| formula | symmetry | case | method | result | experimental value |
|---|---|---|---|---|---|
| CdGa2S4 | Fd-3m | - | AM05 | directionally averaged hole effective mass (harmonic mean) 0.692 mₑ | CdGa2S4 (I-4): hole mass = 0.59 m_e (single crystal, 10 K, analysis of measured exciton spectra) |
| CaPbTeO6 | P312 | - | DFT-HSE06 | formation energy per atom -1.47 eV per atom | - |
| antiperovskite MgCNi₃ | - | +2% equibiaxial strain in (001) | PET-MAD-S 1.6 (machine-learned potential) | min. optical phonon freq. at Γ (imag. as negative) 145.2 1/cm | - |
| tetragonal LiGaSnSe₄ | I4̄ | - | r²SCAN+rVV10 | formation energy per atom -0.76 eV per atom | - |